Calculated properties

Calculations on Ag4CdFe2SnO8 in P1 with r2SCAN yield a maximum on-site magnetic moment of 3.87 μ_B, a spontaneous magnetization of 0.00 T and a min(E<sub>non</sub>-FM) − E<sub>FM</sub> of -33 meV per magnetic atom.

With r2SCAN, we obtain for Ta<sub>2</sub>O<sub>3</sub>N in Pn-3m a maximum on-site magnetic moment of 0.28 μ_B, a spontaneous magnetization of 0.19 T, an absolute DOS spin polarization at E<sub>F</sub> of 97 % and a min(E<sub>non</sub>-FM) − E<sub>FM</sub> of 24 meV per magnetic atom.

With HSE06, we obtain for Cr<sub>2</sub>O<sub>3</sub> in R32 a maximum on-site magnetic moment of 2.47 μ_B, a spontaneous magnetization of 0.00 T and a min(E<sub>non</sub>-FM) − E<sub>FM</sub> of -89 meV per magnetic atom. Experiment gives Cr2O3 (corundum, R-3c) an ordered moment of 2.76 μB (for Cr, extrapolated to 0 K).

With r2SCAN+U, we obtain for Y<sub>2</sub>Mo<sub>2</sub>O<sub>7</sub> in I4<sub>1</sub>/a a maximum on-site magnetic moment of 1.15 μ_B, a spontaneous magnetization of 0.34 T and a min(E<sub>non</sub>-FM) − E<sub>FM</sub> of 9.6 meV per magnetic atom.

With r2SCAN, we obtain for SmMnGa in Pnma (remark: 4f moments left out) a maximum on-site magnetic moment of 3.95 μ_B, a spontaneous magnetization of 0.00 T, an absolute DOS spin polarization at E<sub>F</sub> of 0.00 % and a min(E<sub>non</sub>-FM) − E<sub>FM</sub> of -66 meV per magnetic atom.

With r2SCAN, we obtain for D022 Mn<sub>3</sub>Ge a maximum on-site magnetic moment of 3.60 μ_B, a spontaneous magnetization of 0.27 T, an absolute DOS spin polarization at E<sub>F</sub> of 57 % and a min(E<sub>non</sub>-FM) − E<sub>FM</sub> of -153 meV per magnetic atom. Experiment gives it an ordered moment of 3.4 μB (D0_22, for Mn, 298 K, composition Mn3.4Ge, site I) and a saturation magnetisation of 0.09 T (D0_22, 298 K).

Calculations on FePt2Cu in I4/mmm with r2SCAN yield a maximum on-site magnetic moment of 3.44 μ_B, a spontaneous magnetization of 0.86 T, an absolute DOS spin polarization at E<sub>F</sub> of 30 % and a min(E<sub>non</sub>-FM) − E<sub>FM</sub> of 109 meV per magnetic atom.

Calculations on Mn3GaO6 in Ia-3 with r2SCAN+U yield a maximum on-site magnetic moment of 3.33 μ_B, a spontaneous magnetization of 0.00 T and a min(E<sub>non</sub>-FM) − E<sub>FM</sub> of -15 meV per magnetic atom.

Calculations on Na2Ni5CoO12 in P2/m with r2SCAN+U (remark: the magnetic order is undecided) yield a maximum on-site magnetic moment of 0.92 μ_B, a spontaneous magnetization of 0.05 T and a min(E<sub>non</sub>-FM) − E<sub>FM</sub> of 0.0 meV per magnetic atom.

Calculations on G-phase Mn<sub>6</sub>Ni<sub>16</sub>Si<sub>7</sub> with r2SCAN yield a maximum on-site magnetic moment of 3.91 μ_B, a spontaneous magnetization of 0.00 T, an absolute DOS spin polarization at E<sub>F</sub> of 0.00 % and a min(E<sub>non</sub>-FM) − E<sub>FM</sub> of -36 meV per magnetic atom.

Calculations on BaCr<sub>2</sub>O<sub>4</sub> in Pmmn with r2SCAN+U yield a maximum on-site magnetic moment of 2.42 μ_B, a spontaneous magnetization of 0.00 T and a min(E<sub>non</sub>-FM) − E<sub>FM</sub> of -21 meV per magnetic atom.

With LDA, we obtain for NaCr<sub>5</sub>C<sub>9</sub>Se<sub>8</sub> in C2/m a maximum on-site magnetic moment of 2.43 μ_B, a spontaneous magnetization of 0.00 T, an absolute DOS spin polarization at E<sub>F</sub> of 0.00 % and a min(E<sub>non</sub>-FM) − E<sub>FM</sub> of -63 meV per magnetic atom.

With r2SCAN+U, we obtain for RbFeP<sub>2</sub>O<sub>7</sub> in P2<sub>1</sub>/c a maximum on-site magnetic moment of 4.07 μ_B, a spontaneous magnetization of 0.00 T and a min(E<sub>non</sub>-FM) − E<sub>FM</sub> of -13 meV per magnetic atom.

With r2SCAN, we obtain for Nb<sub>3</sub>CrFe<sub>3</sub>Co<sub>3</sub>Ge<sub>2</sub> in P3m1 a maximum on-site magnetic moment of 3.18 μ_B, a spontaneous magnetization of 0.33 T and an absolute DOS spin polarization at E<sub>F</sub> of 7 %.

Calculations on TiIrF<sub>5</sub> in Amm2 with r2SCAN+U (remark: the magnetic order is undecided) yield a maximum on-site magnetic moment of 0.28 μ_B, a spontaneous magnetization of 0.02 T, an absolute DOS spin polarization at E<sub>F</sub> of 12 % and a min(E<sub>non</sub>-FM) − E<sub>FM</sub> of 0.0 meV per magnetic atom.

With r2SCAN, we obtain for Mn4AlB4 in Immm a maximum on-site magnetic moment of 2.40 μ_B, a spontaneous magnetization of 0.00 T, an absolute DOS spin polarization at E<sub>F</sub> of 0.00 % and a min(E<sub>non</sub>-FM) − E<sub>FM</sub> of -12 meV per magnetic atom.

With r2SCAN, we obtain for TiTa<sub>2</sub>AgZnSn<sub>2</sub>Ge in P4 a maximum on-site magnetic moment of 0.96 μ_B, a spontaneous magnetization of 0.02 T and an absolute DOS spin polarization at E<sub>F</sub> of 7 %.

With r2SCAN, we obtain for FeCo<sub>2</sub>Pd<sub>3</sub> in P-3m1 a maximum on-site magnetic moment of 3.33 μ_B, a spontaneous magnetization of 1.17 T, an absolute DOS spin polarization at E<sub>F</sub> of 54 % and a min(E<sub>non</sub>-FM) − E<sub>FM</sub> of 31 meV per magnetic atom.

With r2SCAN, we obtain for Fe<sub>2</sub>Nb<sub>4</sub>O<sub>13</sub> in C2/m a maximum on-site magnetic moment of 3.56 μ_B, a spontaneous magnetization of 0.00 T and a min(E<sub>non</sub>-FM) − E<sub>FM</sub> of -282 meV per magnetic atom.

With r2SCAN+U, we obtain for ScV<sub>2</sub>O<sub>4</sub> in I4<sub>1</sub>/amd a maximum on-site magnetic moment of 1.84 μ_B and a min(E<sub>non</sub>-FM) − E<sub>FM</sub> of -90 meV per magnetic atom.

Calculations on Ra<sub>2</sub>CoO<sub>3</sub> in Immm with r2SCAN+rVV10 yield a maximum on-site magnetic moment of 2.33 μ_B, a spontaneous magnetization of 0.00 T and a min(E<sub>non</sub>-FM) − E<sub>FM</sub> of -125 meV per magnetic atom.

With r2SCAN+rVV10, we obtain for CrSbSe3 in Pnma a maximum on-site magnetic moment of 2.91 μ_B, a spontaneous magnetization of 0.30 T and a min(E<sub>non</sub>-FM) − E<sub>FM</sub> of 2 meV per magnetic atom. When it is measured, the saturation moment per atom is 0.6 μB (polycrystal, saturation magnetisation by VSM at 1.8 K).

Calculations on FeTe<sub>2</sub> in Pa-3 with r2SCAN (remark: the magnetic order is undecided) yield a maximum on-site magnetic moment of 3.20 μ_B, a spontaneous magnetization of 0.00 T and an absolute DOS spin polarization at E<sub>F</sub> of 0.00 %.

With r2SCAN+U, we obtain for Lu<sub>3</sub>NiFe<sub>2</sub>O<sub>9</sub> in Cc (remark: the magnetic order is undecided) a maximum on-site magnetic moment of 3.84 μ_B, a spontaneous magnetization of 0.07 T, an absolute DOS spin polarization at E<sub>F</sub> of 86 % and a min(E<sub>non</sub>-FM) − E<sub>FM</sub> of -107 meV per magnetic atom.